Simulation summary

| Compound | Space group | Case | Functional | Remark | Result | observed |
|---|---|---|---|---|---|---|
| V2O3(SeO4)2 | C2/c | Ti on V's site | r2SCAN with HSE06 band edges | further charges may be stable | zero phonon line (hole capture at charge -1) 1.90 eV; relaxation energy (hole capture at charge -1) 1.02 eV; classical barrier to nonradiative capture (hole capture at charge -1) 0.19 eV; emission peak if radiative (hole capture at charge -1) 0.88 eV | - |
| amorphous Ge6Te59Se35 | - | - | r2SCAN+rVV10 | a learned potential made the glass | harmonic heat capacity (500 K) 0.230 J/(g K); harmonic heat capacity (600 K) 0.231 J/(g K) | - |
| Bi4O5I2 | P21/c | - | r2SCAN+rVV10 | - | volume 24.3 Å³/atom | Bi4O5I2 (P21): volume 21.48 Å³/atom (diffraction) |
| Al4SrBaO8 | Imm2 | - | r²SCAN | - | strongest Raman line 443 cm-1; strongest Raman line percent of area 32; strongest Raman line efficiency 19 ×10⁻⁹ per cm per sr; total Raman efficiency 58 ×10⁻⁹ per cm per sr; mean electronic permittivity 2.87 | - |
| Y3PdCu2Al3 | P-62m | - | r²SCAN | - | volume 19.4 Å³/atom | - |
| Li2SiF6 (lithium silicofluoride) | P4_2/mnm | - | r²SCAN | - | electron density of states mass 0.67 m_e; effective density of conduction states at 300 K 1.4e+19 per cm³; distance to the next conduction band 1.63 eV; hole mass 4.3 m_e; hole density of states mass 4.0 m_e; effective density of valence states at 300 K 2e+20 per cm³ | - |
| Am2Mn2BaO7 | I4/mmm | - | r2SCAN+U | - | mean Bader charge (Ba) 1.57 e; mean Bader charge (Mn) 1.79 e; mean Bader charge (Am) 2.03 e; mean Bader charge (O) -1.31 e | - |
| Ag3OsCl2F6 | C2/m | - | r²SCAN | - | energy above hull 4 meV/atom; cohesive energy 3.50 eV/atom; density 5.44 g/cm³; formation energy with spin-orbit coupling -1.447 eV/atom | - |
| orthorhombic holmium ferrite | - | - | r2SCAN+D4, with HSE06's ε∞ | - | static permittivity 27.6 | - |
| Ge6W8Mo3As6Te5Se2S15 | P3 | - | r2SCAN+rVV10 | - | volume 21.6 Å³/atom | - |
| C21H18O7 | P1 | - | r2SCAN+rVV10 | - | mean Bader charge (C) 0.31 e; mean Bader charge (H) 0.10 e; mean Bader charge (O) -1.18 e | - |
| Ge15Se85 glass | - | - | r2SCAN+rVV10 | a learned potential made the glass | harmonic heat capacity (100 K) 0.223 J/(g K); harmonic heat capacity (150 K) 0.264 J/(g K); harmonic heat capacity (200 K) 0.285 J/(g K); harmonic heat capacity (250 K) 0.296 J/(g K); harmonic heat capacity (300 K) 0.303 J/(g K); harmonic heat capacity (400 K) 0.310 J/(g K) | - |
| YPdSi | Pmmn | - | r²SCAN | metallic, and in good metals electrons carry most of the heat | bulk over shear modulus 2.03; longitudinal sound speed 5.45 km/s; transverse sound speed 2.97 km/s; mean sound speed 3.31 km/s; Debye temperature 371 K; minimum lattice thermal conductivity 0.90 W/(m K) | - |
| HgBa3Na2Po2Te2 | P4/nmm | - | r2SCAN+rVV10 | - | density 5.78 g/cm³; energy above competing phases 48 meV/atom; cohesive energy 3.41 eV/atom | - |
| ScSr3P3 | P2_1/c | - | r2SCAN+rVV10 | - | volume 28.8 Å³/atom | - |
| CdLa2O2Se2 | P4_2/nmc | - | r²SCAN | - | electron density of states mass 0.34 m_e; effective density of conduction states at 300 K 5.1e+18 per cm³; distance to the next conduction band 0.13 eV; hole mass 1.0 m_e; hole density of states mass 2.5 m_e; effective density of valence states at 300 K 1e+20 per cm³ | - |
| Ir2La | Fd-3m | - | r²SCAN | - | colour CIELAB (L*) 83; colour CIELAB (a*) 3; colour CIELAB (b*) 7; colour CIELAB (C*) 8 | - |
| Al5Mo | P321 | - | r²SCAN | - | states at the Fermi level per eV per atom of its element (Mo 4d) 0.51; states at the Fermi level per eV per atom of its element (Al 3p) 0.11 | - |
| trigonal SmLi3Sb2 | P-3m1 | magnesium on the samarium site | r2SCAN with HSE06 band edges | 4f levels left out | transition level above valence band (0/-1) 0.00 eV; transition level below conduction band (0/-1) 0.07 eV | - |
| TiTe2 | R-3m | - | r2SCAN+rVV10 | - | volume 28.3 Å³/atom | TiTe2 (P-3m1): volume 26.76 Å³/atom (diffraction) |
| Cr3Ge | Pm-3n | -3% biaxial strain in the (001) plane | LDA | - | lowest optical phonon at the zone centre (negative if imaginary) 162.3 cm⁻¹ | - |
| GaNiCuS3 | C222_1 | - | r²SCAN | - | energy of formation -0.61 eV/atom | - |
| FeCN2 (iron cyanamide) | R-3m | in the unit cell of MnCN2 | PBEsol+DMFT | - | largest lasting moment of a d shell in the paramagnet 3.809 μB; largest instantaneous moment of a d shell 3.836 μB | - |
| Ti3MoRu | Cmcm | - | r²SCAN | - | site moments (Mo) -0.06 μB; site moments (Ru) -0.06 μB | - |